First-principles data

SevenNet-0 (machine-learned potential) gives ordered In0.5Ga0.5As0.75Sb0.25 [#156] (at 2 GPa) a lowest zone-center optical phonon frequency (negative if imaginary) of 26.96 cm⁻¹.
DFT-PBEsol gives Fe5Pt2PdNi2 [Pmmm] a lowest zone-center optical phonon frequency (negative if imaginary) of 45.46 cm⁻¹.
DFT-PBEsol gives the W-Pt-Cu compound WPt3Cu2 [#123] a lowest zone-center optical phonon frequency (negative if imaginary) of 64.51 cm⁻¹, a phonon contribution to the basal-plane electrical resistivity at 300 K of 10.16 micro-ohm cm, a ρph(300 K) along c of 15.96 micro-ohm cm, an electron-phonon coupling parameter of 0.281 and an electronic mean free path at T = 300 K of 9.663 nm.
DFT-r2SCAN predicts that strontium zinc fluoride (SrZn2F6) [#12] has a lowest zone-center optical phonon frequency (negative if imaginary) of 76.17 cm⁻¹, an orientationally averaged electronic relative permittivity εr,∞ of 2.150 and a static refractive index n(0) averaged over directions of 1.466.
DFT-HSE06 gives molybdenum germanide (Mo2Ge) [#129] a lowest zone-center optical phonon frequency (negative if imaginary) of 103.8 cm⁻¹.
MACE-MPA-0 (machine-learned potential) gives the Ba-Na-Y compound BaNa2Y [#123] (same cell size and shape as BaCa2Y) (remark: doubtful: it relaxed to a cell whose proportions differ from the given one's by over 8%) a lowest zone-center optical phonon frequency (negative if imaginary) of 43.69 cm⁻¹.
DFT-PBEsol gives barium silver gold antimonide (Ba2AgAuSb2) [#187] a lowest zone-center optical phonon frequency (negative if imaginary) of 46.40 cm⁻¹.
DFT-PBEsol predicts that cadmium aluminum nitride (CdAl3N) [#221] (same cell size and shape as CdSc3N) has a lowest zone-center optical phonon frequency (negative if imaginary) of -198.1 cm⁻¹.
rVV10 predicts that ordered Hf0.5Ti0.5Se2 [#10] (ε_biax = +2% in the (100) plane) has a lowest zone-center optical phonon frequency (negative if imaginary) of -79.88 cm⁻¹.
PET-MAD-S 1.6 (machine-learned potential) predicts that B4AlSb3As2 [Imm2] (+1.5% uniaxial strain along [001]) has a lowest zone-center optical phonon frequency (negative if imaginary) of 78.49 cm⁻¹.
DFT-r2SCAN predicts that rhombohedral lanthanum aluminium oxide has a lowest zone-center optical phonon frequency (negative if imaginary) of 31.98 cm⁻¹, an orientationally averaged electronic relative permittivity εr,∞ of 4.399, a static refractive index n(0) averaged over directions of 2.097 and a birefringence n∥ − n⊥ relative to the optic axis of -0.012. Measurements on LaAlO3 (R-3c) find an electronic permittivity of 4.51 (perovskite, single crystal, FTIR reflectivity with factorized TO-LO fit) and a refractive index of 2 (at 1240 nm, spectroscopic ellipsometry).
r2SCAN+D3(BJ) gives ordered LiCl0.5Br0.5 [#115] (at 2 GPa) a lowest zone-center optical phonon frequency (negative if imaginary) of 85.22 cm⁻¹, an orientationally averaged electronic relative permittivity εr,∞ of 2.646, a static refractive index n(0) averaged over directions of 1.627 and a birefringence n∥ − n⊥ relative to the optic axis of -0.001.
DFT-r2SCAN gives scandium copper manganese germanide (ScCuMnGe2) [#119] (same cell size and shape as YCuMnGe2) a lowest zone-center optical phonon frequency (negative if imaginary) of 75.35 cm⁻¹.
DFT-r2SCAN gives SnSi2CGe2 [#119] a lowest zone-center optical phonon frequency (negative if imaginary) of 61.55 cm⁻¹.
MACE-MPA-0 (machine-learned potential) gives Ta2NbAsP2 [Amm2] (-1% uniaxial strain along [001]) a lowest zone-center optical phonon frequency (negative if imaginary) of 90.38 cm⁻¹.
DFT-PBEsol gives ordered Sn0.5Si0.5O2 [#82] a lowest zone-center optical phonon frequency (negative if imaginary) of 119.8 cm⁻¹.